Ti2N (P-3m1) by r²SCAN => volume 12.3 Å³/atom; vs measured: Ti2N (I41/amd): volume 12.58 Å³/atom (diffraction)
Al2Ir3Mn (P-3m1), at 20 GPa by mBEEF => volume 12.4 Å³/atom
In2AgSbTe2 (I-4m2) by r2SCAN+rVV10 => volume 33.9 Å³/atom
Sn3La4 (I-43d) by r2SCAN+rVV10 => volume 33.6 Å³/atom
HgCd4S4Se (R3m) by Stillinger-Weber (force field) => volume 25.5 Å³/atom
LaBiTe (Pnma) by r2SCAN+rVV10 => volume 32.7 Å³/atom
TaTiSi (Fddd) by r²SCAN => volume 15.8 Å³/atom
Ti6Nb5Au (Immm) by r²SCAN => volume 17.2 Å³/atom
Cu3Ag2Co2 (R3m), at 3 GPa by PET-OMat-S (machine-learned potential) => volume 13.1 Å³/atom
SnAg2Cu (I4/mmm) by HSE => volume 17.6 Å³/atom
Zn2AgSc3 (P4/mmm) by r²SCAN => volume 18.9 Å³/atom
V2O3 (P21/c) by r2SCAN+U => volume 11.2 Å³/atom; vs measured: V2O3 (R-3c): volume 9.88 Å³/atom (diffraction)
RuOF (P3m1) by r2SCAN+rVV10 => volume 11.7 Å³/atom
PtCoW2Si2 (R-3m) by r²SCAN => volume 16.1 Å³/atom
Ca4Ni4Pb (C2/m) by GGA-PBEsol => volume 21.0 Å³/atom
RhIBr2 (C2/m) by r2SCAN+rVV10 => volume 28.0 Å³/atom